DFT results

[DFT-PBEsol] TiNb2Al9 (space group Fmmm), at p = 10 GPa: volume = 14.6 Å³/atom
[r²SCAN+rVV10] Sn3TeSe2 (space group Immm): states at the Fermi level = 0.020 per eV per atom
[DFT (r2SCAN)] Lu2TiO5 (space group Pnma), Lu_Ti–Ti_Lu double antisite, charge: 0: energy to exchange two nearby atoms = 2.57 eV
[DFT (r2SCAN)] InAl3As3P (space group P3m1): lowest optical phonon at the zone centre (negative if imaginary) = 46.72 cm⁻¹, mean lattice thermal conductivity at 300 K = 24.08 W/(m K), lattice thermal conductivity across the c axis at 300 K = 29.84 W/(m K), lattice thermal conductivity along the c axis at 300 K = 12.56 W/(m K), mean lattice thermal conductivity at 300 K with a single isotope of each element = 24.10 W/(m K)
[DFT (r2SCAN)] RbTlV2O6 (space group C2/c): formation energy = -2.31 eV/atom
[DFT (r2SCAN)] Ho2ReC2 (space group Pnma): mean interband ε2 from 800 to 2500 nm = 18
[optB88-vdW] ZrPtSe2Te2 (space group C2/m): volume = 26.4 Å³/atom
[hybrid DFT (HSE06)] Rb3TeF (space group Pm-3m), (001) in-plane biaxial strain of +3%, no out-of-plane cell relaxation: lowest optical phonon at the zone centre (negative if imaginary) = 39.47 cm⁻¹
[hybrid DFT (HSE06)] Ba2LaFe2O7 (space group I4/mmm): calculated band gap = 0.00 eV
[hybrid DFT (HSE06)] dibarium trisilicate (Ba2Si3O8) (space group P21), (001) surface plane, O-terminated, with Ba beneath, from the bulk band edges: surface ionization energy = 6.35 eV
[DFT (r2SCAN)] TiTa5 (space group Cmmm): mean Bader basin volume (Ti) = 11.5 Å³, mean Bader basin volume (Ta) = 19.2 Å³
[DD-RSH-CAM] Na4OCl2 (space group I4/mmm): calculated smallest direct gap = 5.736 eV
[DFT (r2SCAN)] Zr2RuAl3 (space group P63/mmc): nearest neighbours (Ru–Al) = 2.61 Å, nearest neighbours (Zr–Al) = 3.02 Å
[r²SCAN+rVV10] TcOCl2 (space group Immm): plasma frequency = 3.69 eV, rms Fermi velocity = 4.91 ×10⁵ m/s, resistivity times mean free path = 19.2 ×10⁻¹⁶ Ω m², lowest plasma frequency = 0.27 eV, highest plasma frequency = 5.97 eV, resistivity times mean free path along best axis = 8.19 ×10⁻¹⁶ Ω m²
[r²SCAN with spin-orbit coupling, ΔSCF scaled to measurement] Ba2Sc2(B2O5)(BO3)2 (space group P-1): energy of Pb²⁺'s A band in absorption = 4.92 eV
[hybrid DFT (HSE06)] Mg3BN3 (space group P63/mmc), N on B's site: transition level above valence band (+2/+1) = 0.50 eV, transition level below conduction band (+2/+1) = 2.04 eV, transition level above valence band (+1/0) = 0.50 eV, transition level below conduction band (+1/0) = 2.04 eV, transition level above valence band (0/-1) = 2.41 eV, transition level below conduction band (0/-1) = 0.12 eV
[hybrid DFT (HSE06)] delta2-molybdenum mononitride, at p = 1.5 GPa: calculated band gap = 0.00 eV [measured: MoN (P63mc) at ambient pressure: band gap 0 eV (a metal, no gap)]
[r²SCAN+rVV10 with HSE06 band edges] HgCd2Te3 (space group Cmc21), fluorine dopant on a tellurium site, Wyckoff position 4a at (0, 0.17, 0.37), chemical potentials most favourable to the defect: formation energy with Fermi level in mid gap = 1.24 eV
[r²SCAN+rVV10] WCo2B4 (space group Immm): volume = 8.1 Å³/atom
[r²SCAN+SOC] half-Heusler LiAlGe, p-type carriers (remark: The undoped crystal's own electrons and holes change the coefficient by 10 μV/K or more up to 10¹⁸ per cm³ at 300 K, up to 10¹⁹ at 600 K and up to 10²⁰ at 900 K, and the second set's often at heavier doping and lower temperature too. Those values hang on the gap, and on giving electrons and holes the same relaxation time. r2SCAN usually makes a gap too narrow. HSE06 gives these bands a gap of 0.35 eV): highest power factor over relaxation time (300 K) = 11 ×10¹⁰ W/(m K² s), highest power factor over relaxation time (600 K) = 35 ×10¹⁰ W/(m K² s), highest power factor over relaxation time (900 K) = 66 ×10¹⁰ W/(m K² s)
[r²SCAN+rVV10] AgBiSn2Se4 (space group P2/m): absorption of a small sphere in water (400 to 700 nm) = 12 μm²/μm³, absorption of a small sphere in water (700 to 1350 nm) = 2.7 μm²/μm³
[GFN1-xTB (tight binding)] WC-type zirconium monosulfide: density of states within about 0.4 eV of the Fermi level = 2.311 states/eV per atom
[r²SCAN+U+rVV10] Rb2KVCl6 (space group C2/m): energy above hull = 20 meV/atom, density = 2.73 g/cm³
[DFT (r2SCAN)] SmRh3Si2 (space group P6/mmm): mean interband ε2 from 800 to 2500 nm = 29
[DFT (r2SCAN)] Sc3Pd3Al2 (space group P63/mcm): states at the Fermi level = 0.65 per eV per atom
[r²SCAN shifted to the HSE06 gap] Cs3As5O9 (space group P31m): refractive index at long wavelengths = 1.74, electronic permittivity = 3.04, refractive index at 589 nm = 1.78, birefringence at long wavelengths = 0.019, birefringence at 589 nm = 0.027, Abbe number = 29
[DFT-PBEsol] AgCo4Ni3 (space group C2/m): volume = 11.2 Å³/atom
[DFT (r2SCAN)] Sr2MoO5 (space group C2/m): mean Bader charge (Sr) = 1.61 e, mean Bader charge (Mo) = 2.69 e, mean Bader charge (O) = -1.18 e
[DFT (LDA)] Tl2ZnSiTe4 (100) (space group I-42m), 8.3 Å thick film (remark: doubtful: it includes the strain energy of another functional's geometry): surface energy = 0.26 J/m2
[DFT (r2SCAN)] La3Au4Zn4 (space group Immm): unscreened plasma energy of free electrons = 3.52 eV, least unscreened plasma energy over polarisations = 3.03 eV, lowest plasmon = 12.35 eV, plasmonic quality −ε1/ε2 at 633 nm = 0.49, sunlight absorbed by an opaque piece = 35 %, daylight through a 10 nm film = 29 %
[r²SCAN+rVV10 with HSE06 band edges] GaF3 (01-12) [R-3c]/K2Pt (111) [Fm-3m] heterojunction: valence offset (film less substrate) = -7.39 eV, conduction offset (film less substrate) = -1.45 eV
[DFT (r2SCAN)] CoNi2 (space group C2/m): site moments (Co) = 2.02 μB